Task: estimate the r2SCAN+rVV10, harmonic, at constant volume result for CdMgSe2 in P-4m2.
Answer: harmonic heat capacity at 298 K by r2SCAN 94.0 J/(mol K)

Task: estimate the r2SCAN meta-GGA result for Ca6Zn5Ge in Cmmm.
Answer: energy above hull 68 meV/atom, cohesive energy 2.30 eV/atom, states at Fermi level 0.46 per eV per atom, unenhanced Sommerfeld coefficient 13.1 mJ/(mol K²) and density 3.66 g/cm³

Q: What does r2SCAN meta-GGA give for Ga2La3Pd4 in C2/m?
A: The energy above hull is 20 meV/atom, the cohesive energy is 4.63 eV/atom, the states at Fermi level is 0.75 per eV per atom, the unenhanced Sommerfeld coefficient is 15.84 mJ/(mol K²) and the density is 8.15 g/cm³.

In experiments on BAs (F-43m), the standard entropy is 31.5 J/(mol K) (298 K), the heat capacity is 31.4 J/(mol K) (zincblende, 300 K) and the highest zone-centre phonon is 697.7 cm⁻¹ (zinc blende, single crystal, Raman spectroscopy).
Q: What does harmonic phonons in HSE06 (as a correction to r2SCAN's) give for cubic BAs in F-43m?
A: The vibrational entropy at 298 K by HSE06 is 30.4 J/(mol K), the harmonic heat capacity at 298 K by HSE06 is 33.4 J/(mol K), the ratio of the lowest phonon gap's upper edge to its lower (1 if there is no gap) by HSE06 is 1.95, the highest phonon at Γ without the LO shift by HSE06 is 718 cm⁻¹, the most imaginary phonon (negative, or 0 if there is none) by HSE06 is 0 cm⁻¹ and the lowest optical phonon at Γ (negative if imaginary) by HSE06 is 718 cm⁻¹.

Q: What does PBEsol+DMFT give for Ti3ZnN in P63/mmc?
A: The electronic heat capacity coefficient γ is 4.610 mJ/(mol K²).

Task: estimate the a learned potential, harmonic, on a structure that the potential relaxed and DFT didn't result for GeMo3Sc2Si3 in Pnma (element: Ge).
Answer: ratio of the lowest phonon gap's upper edge to its lower (1 if there is no gap) by a learned potential 1.11, zero-point energy by a learned potential 47.6 meV per atom, vibrational entropy at 298 K by a learned potential 209.7 J/(mol K), mean frequency of Ge's vibrations by a learned potential 207 cm⁻¹ and root-mean-square displacement of Ge along one axis at 298 K by a learned potential 0.061 Å

In the lab, CaP2Pd2 (I4/mmm) shows a Sommerfeld coefficient of 6.2 mJ/(mol K²) (by low-temperature heat capacity, on a single crystal).
Q: What does PBEsol+DMFT give for CaP2Pd2 in P4/mmm?
A: The electronic heat capacity coefficient γ is 3.590 mJ/(mol K²).

Q: What does r2SCAN meta-GGA give for GeNi4Sb3Y2 in P-4m2?
A: The energy above hull is 63 meV/atom, the cohesive energy is 4.48 eV/atom, the states at Fermi level is 0.45 per eV per atom, the unenhanced Sommerfeld coefficient is 10.7 mJ/(mol K²), the density is 7.74 g/cm³ and the formation energy with spin-orbit coupling is -0.643 eV/atom.

Task: estimate the r2SCAN meta-GGA result for B2Nb2Ni3 in Cmmm.
Answer: energy above hull 104 meV/atom, cohesive energy 6.05 eV/atom, states at Fermi level 0.53 per eV per atom, unenhanced Sommerfeld coefficient 8.82 mJ/(mol K²) and density 8.22 g/cm³

Task: estimate the r2SCAN meta-GGA result for Fe3N3Nb2V4 in C2/c.
Answer: energy above hull 98 meV/atom, cohesive energy 5.71 eV/atom, states at Fermi level 0.59 per eV per atom, unenhanced Sommerfeld coefficient 16.7 mJ/(mol K²) and density 7.22 g/cm³

Task: estimate the r2SCAN meta-GGA result for Ta4Nb3Cr in P4/mmm.
Answer: energy above hull 60 meV/atom, cohesive energy 6.77 eV/atom, states at Fermi level 1.18 per eV per atom, unenhanced Sommerfeld coefficient 22.24 mJ/(mol K²), density 12.68 g/cm³ and formation energy with spin-orbit coupling 0.051 eV/atom

In experiments on S3Sb2 (orthorhombic, Pnma), the standard entropy is 182 J/(mol K).
Task: estimate the r2SCAN+rVV10 result for S3Sb2 in C2/m.
Answer: vibrational entropy (50 K) 28.0 J/(mol K), vibrational entropy (100 K) 69.0 J/(mol K), vibrational entropy (200 K) 133.5 J/(mol K), vibrational entropy (298 K) 178.5 J/(mol K), vibrational entropy (600 K) 262.5 J/(mol K) and vibrational entropy (1000 K) 325.0 J/(mol K)

In experiments on Co2LaP2 (I4/mmm) at ambient pressure, the Sommerfeld coefficient is 19 mJ/(mol K²) (single crystal, C/T vs T^2 plot).
Q: What does PBEsol+DMFT give for ThCr2Si2-type Co2LaP2 (at 2 GPa)?
A: The electronic heat capacity coefficient γ is 25.245 mJ/(mol K²).

Q: What does PBEsol+DMFT give for ZrTi2CuO in I4/mcm (on the lattice of ZrTi2PdO)?
A: The electronic heat capacity coefficient γ is 15.095 mJ/(mol K²).

Task: estimate the r2SCAN+rVV10 result for Mn2RhS6 in C2/m.
Answer: energy above hull 78 meV/atom, cohesive energy 4.12 eV/atom, states at Fermi level 0.40 per eV per atom, unenhanced Sommerfeld coefficient 8.55 mJ/(mol K²) and density 4.12 g/cm³

Q: What does PBEsol+DMFT give for Mn2C in I4/mcm?
A: The electronic heat capacity coefficient γ is 16.179 mJ/(mol K²).

Q: What does PBEsol+DMFT give for GePd2Si3Ti4 in Amm2?
A: The electronic heat capacity coefficient γ is 14.85 mJ/(mol K²).

Experimentally, PuBi2 (phase not stated) has a formation enthalpy of -126 kJ/mol (298 K).
Task: estimate the r2SCAN+rVV10 result for PuBi2 in Cmcm.
Answer: energy above hull 0.0 meV/atom, cohesive energy 3.50 eV/atom, states at Fermi level 0.88 per eV per atom, unenhanced Sommerfeld coefficient 6.21 mJ/(mol K²), density 12.4 g/cm³ and formation energy with spin-orbit coupling -0.522 eV/atom

Q: What does r2SCAN meta-GGA give for Zr3PdC in Cmcm?
A: The energy above hull is 0.0 meV/atom, the cohesive energy is 6.49 eV/atom, the states at Fermi level is 0.54 per eV per atom, the unenhanced Sommerfeld coefficient is 6.30 mJ/(mol K²) and the density is 7.35 g/cm³.

Q: What does r2SCAN meta-GGA give for paracelsian-type Ga2O8Si2Sr?
A: The vibrational entropy (50 K) is 18 J/(mol K), the vibrational entropy (100 K) is 64 J/(mol K), the vibrational entropy (200 K) is 155 J/(mol K), the vibrational entropy (298 K) is 233 J/(mol K), the vibrational entropy (600 K) is 412 J/(mol K) and the vibrational entropy (1000 K) is 564 J/(mol K).

Task: estimate the PBEsol+DMFT at 600 K with a fixed double counting result for BaNiSn3 in I4mm.
Answer: magnetic ions' share of the states at the poorer edge of the gap by DMFT, taken as 0 if there is no gap or a wide band sets it 0.00 % and electronic heat capacity coefficient by DMFT 4.75 mJ/(mol K²)

Task: estimate the r2SCAN meta-GGA result for Pd4Cu3As2 in P-3m1.
Answer: energy above hull 76 meV/atom, cohesive energy 3.93 eV/atom, states at Fermi level 0.31 per eV per atom, unenhanced Sommerfeld coefficient 6.66 mJ/(mol K²) and density 10.03 g/cm³

Q: What does r2SCAN+rVV10 give for Cu2MnSnTe2Se2 in C2?
A: The isochoric heat capacity (50 K) is 82.4 J/(mol K), the isochoric heat capacity (100 K) is 145.6 J/(mol K), the isochoric heat capacity (200 K) is 182.4 J/(mol K), the isochoric heat capacity (298 K) is 192.0 J/(mol K), the isochoric heat capacity (600 K) is 197.6 J/(mol K) and the isochoric heat capacity (1000 K) is 199.2 J/(mol K).

Q: What does r2SCAN+rVV10 give for glassy Si0.94Zr0.06O2 (remark: a learned potential made the glass)?
A: The vibrational entropy at 300 K is 1.73 k_B per atom and the zero-point energy is 103 meV/atom.